According to DFT (PBEsol), ScAlN₂ (P4̄m2) has an electron effective mass of 0.62 m_e. At the r2SCAN meta-GGA level, the Y₃ThN₄(100) surface (Pm3̄m) shows a surface energy γ of 1.11 J/m2. According to r2SCAN meta-GGA, TaNbMo₂ (Fm3̄m) (remark: without LO-TO splitting) has a maximum zone-center phonon frequency (no LO-TO splitting) of 248 cm^-1. In the lab, ZnAl2Se4 (I-4) shows a band gap of 3.52 eV (13 K, optical energy gap). According to r2SCAN meta-GGA, ZnAl₂Se₄ (I4̄) has a computed electronic band gap of 2.87 eV.